First-principles data

According to r²SCAN, CeNiAl<sub>2</sub> in Cmcm, #63 has an atomic volume of 19.1 A^3/atom.

According to r²SCAN+rVV10, K2Co(CO3)2 in P21 has an atomic volume of 12.2 A^3/atom.

According to r²SCAN+rVV10, PbSe in I41/amd has an atomic volume of 28.5 A^3/atom. When PbSe (Fm-3m) is measured, the volume is 28.71 Å³/atom (diffraction).

At the r²SCAN level, Mn<sub>2</sub>Pd<sub>4</sub>GaSb in R-3m, #166 shows an atomic volume of 15.7 A^3/atom.

At the GGA-PBE level, ordered Ba<sub>0.5</sub>Ca<sub>0.5</sub>Te in R-3m, #166 shows an atomic volume of 38.1 A^3/atom.

At the r²SCAN level, Rb<sub>2</sub>CaO<sub>2</sub> in Ibam, #72 shows an atomic volume of 22.2 A^3/atom.

At the r²SCAN level, Ra<sub>4</sub>BaO<sub>5</sub> in P6<sub>3</sub>/mmc, #194 shows an atomic volume of 22.9 A^3/atom.

At the r²SCAN+rVV10 level, KVF<sub>6</sub> (potassium hexafluorovanadate(V)) in R-3, #148 shows an atomic volume of 13.3 A^3/atom.

According to r²SCAN, MgCr<sub>4</sub>VS<sub>8</sub> in P2/m, #10 has an atomic volume of 17.4 A^3/atom.

At the r²SCAN+U level, MoO2 in Pbcn shows an atomic volume of 11.5 A^3/atom. As measured, MoO2 (P21/c) has a volume of 10.96 Å³/atom (diffraction).

According to r²SCAN, gamma-Cu<sub>3</sub>Sn has an atomic volume of 14.1 A^3/atom. In experiments on Cu3Sn (Cmcm), the volume is 14.28 Å³/atom (293 K, diffraction).

According to GGA-PBE, TiNiTe<sub>4</sub> in P2/m, #10 has an atomic volume of 26.8 A^3/atom.

At the GGA-PBE level, CoZn in Pm-3m, #221 shows an atomic volume of 11.9 A^3/atom.

At the r²SCAN level, Na<sub>5</sub>Ir<sub>2</sub>(HF<sub>2</sub>)F<sub>10</sub> in C2, #5 (no spin) shows an atomic volume of 13.0 A^3/atom.

According to r²SCAN, In<sub>2</sub>Ge<sub>3</sub>O<sub>2</sub> in P-42<sub>1</sub>m, #113 has an atomic volume of 21.0 A^3/atom.

According to r²SCAN+rVV10, BiSCl (bismuth sulfochloride) in Pnma, #62 has an atomic volume of 26.7 A^3/atom. Experiment gives it a volume of 25.33 Å³/atom (diffraction).

According to r²SCAN+rVV10, CuLiS₄Ta₂ in Pnnm, No. 58 has an atomic volume of 15.2 A^3/atom.

According to r²SCAN+U, Fe<sub>3</sub>V<sub>3</sub>O<sub>10</sub> in P1, #1 has an atomic volume of 10.3 A^3/atom.

According to r²SCAN, DyIr3Be2 in P6/mmm has an atomic volume of 14.3 A^3/atom.

According to PET-MAD-S 1.6 (machine-learned potential), B2 MgAg in Pm-3m, #221 has an atomic volume of 18.0 A^3/atom. Experiment gives MgAg (Pm-3m) a volume of 18.00 Å³/atom (diffraction).

At the rev-vdW-DF2 level, K2PdCl4 in P4/mmm shows an atomic volume of 28.7 A^3/atom. In experiments on it, the volume is 28.77 Å³/atom (diffraction).

At the GGA-PBEsol level, Hf2Ge in I4/mcm shows an atomic volume of 18.8 A^3/atom.

According to r²SCAN, Ce2SbN2 in I4/mmm has an atomic volume of 21.0 A^3/atom.

At the r²SCAN level, RuIrAgCu in P3m1, #156 shows an atomic volume of 14.2 A^3/atom.